Calculated properties

r²SCAN gives AlCu6Y12 [Im-3] a Re εr at 633 nm wavelength of -2.4 and an imaginary part of the relative permittivity at 633 nm of 15.
r²SCAN predicts that Mg2ScBa [P4/mmm] has a Re εr at 633 nm wavelength of -4.6 and an imaginary part of the relative permittivity at 633 nm of 13.
r²SCAN predicts that La6NiPt2 [P21/c] has an average net Bader charge per La atom of 0.95 e, an average net Bader charge per Ni atom of -1.49 e and an average net Bader charge per Pt atom of -2.10 e.
r²SCAN gives Sc4AsTe3 [I4/mmm] a Re εr at 633 nm wavelength of 4.8 and an imaginary part of the relative permittivity at 633 nm of 3.5.
PET-OMat-S (machine-learned potential) gives AlNi2Ga [Fm-3m] a Hill shear modulus of 56.71 GPa, an isotropic Young's modulus in the Voigt–Reuss–Hill (VRH) scheme of 151.7 GPa, an elastic stiffness constant C11 of 186.0 GPa, an elastic stiffness constant C12 of 140.9 GPa, an elastic stiffness constant C44 of 103.2 GPa and a polycrystalline Poisson's ratio ν (Hill average) of 0.338.
r²SCAN gives La6MnSn2S14 [P3] an elastic constant C11 of 101 GPa, an elastic constant C12 of 36.5 GPa, an elastic constant C13 of 48.1 GPa, an elastic constant C33 of 70.2 GPa, an elastic constant C44 of 35.8 GPa and an elastic constant C14 of -2.9 GPa.
HSE06 with spin–orbit coupling predicts that the InP0.6875Sb0.3125/Al0.5Ga0.5Sb heterojunction (substrate: GaSb(001)) has a hole barrier from InP0.6875Sb0.3125 into Al0.5Ga0.5Sb of -0.238 eV and a calculated bandgap of Al0.5Ga0.5Sb of 1.184 eV.
r2SCAN with spin–orbit coupling gives C14H12O3 [P-1] a bandgap (r2SCAN, SOC included) of 3.25 eV.
r2SCAN+U predicts that Ca6PuO8 [Fm-3m] has a magnetic moment of 0.27 μB/atom.
DFT-LDA predicts that chalcopyrite GaLiTe2 has a lattice parameter a of 6.218 angstrom and a c of 11.646 angstrom. When it is measured, a = 6.338, c = 11.701 Å (chalcopyrite, 300 K, powder XRD).
r²SCAN predicts that Y4RuRh [I41/amd] has an unscreened plasma frequency of 3.60 eV, a vF,rms of 4.59 ×10⁵ m/s, a ρλ of 18.2 ×10⁻¹⁶ Ω m², a plasma frequency along the direction where it is lowest of 3.53 eV, a highest plasma frequency ωp in any direction of 3.75 eV and a ρ0λ along the best axis of 17.3 ×10⁻¹⁶ Ω m².
r2SCAN+U gives ScVF6 [Fm-3m] a me* (DOS) of 7.9 m0, a 300 K effective density of conduction-band states NC of 5.6e+20 per cm³, a gap to the next-higher conduction band in the same spin channel of 1.18 eV, a hole effective mass of 17 m0, a DOS effective mass m*_DOS (holes) of 21 m0 and an effective density of states for holes at T = 300 K of 2.5e+21 per cm³.
r2SCAN with spin–orbit coupling gives ScYO2Te [P21/m] a Seebeck coefficient at zero doping and T = 900 K of 216 μV K⁻¹.
r²SCAN gives the (001) facet of Zn2GeSiAs4 [I-4] (terminated by half a layer of As, with ZnGe beneath, from the bulk band edges) a surface ionization potential (IP) of 5.20 eV.
r²SCAN gives AlZn2Au7 [C2/c] a first-neighbor distance r(Au–Al) of 2.61 angstrom and a first-neighbor distance r(Au–Zn) of 2.64 angstrom.
r²SCAN gives Ga2Pd3NiLa2 [P3m1] a CIE L* of 75, a CIELAB red-green coordinate a* of -1, a CIELAB b* of 6 and a chroma in the CIE L*a*b* colour space of 6.